DFT results

## amorphous Si55C45 (2.680 g/cm3)
r²SCAN+rVV10 results
remark: a learned potential made the glass; this method failed its lab check; its conductivities tend to be low
thermal conductivity (Allen-Feldman, 600 K): 1.41 W m-1 K-1

## Ca2GeO4 [Pbam]
DFT-HSE06 results
volume: 11.8 Å³ per atom
experimental value: Ca2GeO4 (Pnma): volume = 14.46 Å³/atom (295 K, diffraction)

## CsKLi2O2 [Cm]
N12 results
effective mass of electrons: 0.47 m_e

## BaMg3In2 [P63/mmc]
DFT-r2SCAN results
Drude plasma frequency: 3.93 eV
vF,rms: 5.86 ×10⁵ m/s
electrical resistivity times electron MFP: 19.6 ×10⁻¹⁶ Ω m²
min. plasma freq.: 3.90 eV
maximum Drude plasma frequency: 3.98 eV
figure of merit ρλ along the optimal transport axis: 19.5 ×10⁻¹⁶ Ω m²